Computed values

In₂ZnLa₃ in P4/mmm, biaxially strained by +2.25% in the (001) plane, cell otherwise fixed
functional: hybrid DFT (HSE06)
remark: without LO-TO splitting
top optical phonon: 107 cm-1

MoReS₃Te in P3m1
functional: r2SCAN+D3(BJ)
remark: without LO-TO splitting
top optical phonon: 461 cm-1

PtPdCaGe₂ in I4̄m2
functional: hybrid DFT (HSE06)
remark: without LO-TO splitting
top optical phonon: 242 cm-1

infinite-layer FeCaO₂ in P4/mmm
functional: DFT (r2SCAN)
remark: without LO-TO splitting
top optical phonon: 574 cm-1

VGaInF₆ in P312
functional: r2SCAN+U
remark: without LO-TO splitting
top optical phonon: 504 cm-1

Y₂SeH₄ in R3̄m
functional: DFT (PBEsol)
remark: without LO-TO splitting
top optical phonon: 1223 cm-1

barium pernitride in C2/c
functional: PET-MAD-S 1.6 (machine-learned potential)
remark: without LO-TO splitting
top optical phonon: 1595 cm-1

DyKP₄O₁₂ in C2/c
functional: DFT (r2SCAN)
remark: without LO-TO splitting
top optical phonon: 1357 cm-1

Cu₃SbF₁₂ in Im3̄m
functional: DFT (r2SCAN)
remark: has imaginary modes; without LO-TO splitting
top optical phonon: 697 cm-1

SrMgAl in P4/nmm
functional: PET-OMAD-S (machine-learned potential)
remark: without LO-TO splitting
top optical phonon: 242 cm-1

vacancy-ordered double perovskite rubidium hexachlorostannate, under uniaxial strain of +2% in the [001] direction, other dimensions fixed
functional: DFT (PBEsol)
remark: without LO-TO splitting
top optical phonon: 300 cm-1
measured: Rb2SnCl6 (Fm-3m): highest zone-centre phonon = 318 cm⁻¹ (at room temperature, by Raman spectroscopy, on small crystals)

ZnKRbS in F4̄3m
functional: AM05+U
remark: without LO-TO splitting
top optical phonon: 116 cm-1

rubidium guanidinate in Pnma
functional: r2SCAN+rVV10
remark: without LO-TO splitting
top optical phonon: 3463 cm-1

IrCsO₂ in P3̄m1
functional: DFT (PBEsol)
remark: without LO-TO splitting
top optical phonon: 485 cm-1

C15 Ir₂La
functional: DFT (r2SCAN)
remark: without LO-TO splitting
top optical phonon: 188 cm-1

PdLa₂O₂ in I4/mmm
functional: DFT (r2SCAN)
remark: without LO-TO splitting
top optical phonon: 448 cm-1

FeLa₂O₅ in Pnma
functional: r2SCAN+U
remark: has imaginary modes; without LO-TO splitting
top optical phonon: 717 cm-1

In₂ZnSiP₄ in I4̄2m
functional: B3LYP+SOC
remark: without LO-TO splitting
top optical phonon: 433 cm-1

Cs₂N₃Br in P4/mbm
functional: SevenNet-0 (machine-learned potential)
remark: without LO-TO splitting
top optical phonon: 2088 cm-1

double perovskite CrSr₂SbO₆ in C2/m
functional: r2SCAN+U
remark: without LO-TO splitting
top optical phonon: 794 cm-1

CuAuCaSr in Amm2
functional: PET-OMAD-S (machine-learned potential)
remark: without LO-TO splitting
top optical phonon: 169 cm-1

Al₂La₄O₉ in P2₁/c
functional: DFT (r2SCAN)
remark: without LO-TO splitting
top optical phonon: 871 cm-1

Ga₅RhSc in P4/mmm
functional: DFT (PBEsol)
remark: without LO-TO splitting
top optical phonon: 266 cm-1

MoCs₂Br₅ in P4/mmm
functional: HISS
remark: not the ground state; without LO-TO splitting
top optical phonon: 228 cm-1

VTaTi₂Ge₂ in Immm
functional: DFT (PBEsol)
remark: without LO-TO splitting
top optical phonon: 342 cm-1

V₂TaMgO₆ in P1
functional: r2SCAN+U
remark: without LO-TO splitting
top optical phonon: 706 cm-1

InRu₄Sc₅ in P4/mmm
functional: PET-OMat-S (machine-learned potential)
remark: without LO-TO splitting
top optical phonon: 291 cm-1

Mo3Ir in Pm-3n
functional: PET-OMat-S (machine-learned potential)
remark: without LO-TO splitting
top optical phonon: 265 cm-1

Pb4S2SeTe in Cm
functional: MACE-MPA-0 (machine-learned potential)
remark: doubtful: it relaxed to a cell whose proportions differ from the given one's by over 8%; without LO-TO splitting
top optical phonon: 187 cm-1

Na2PdO2 in Cmc21
functional: DFT (r2SCAN)
remark: without LO-TO splitting
top optical phonon: 544 cm-1

mcbirneyite (copper(II) orthovanadate)
functional: r2SCAN+U
remark: without LO-TO splitting
top optical phonon: 916 cm-1

Sr2Fe2OS2F2 in I4/mmm
functional: DFT (PBEsol)
remark: without LO-TO splitting
top optical phonon: 514 cm-1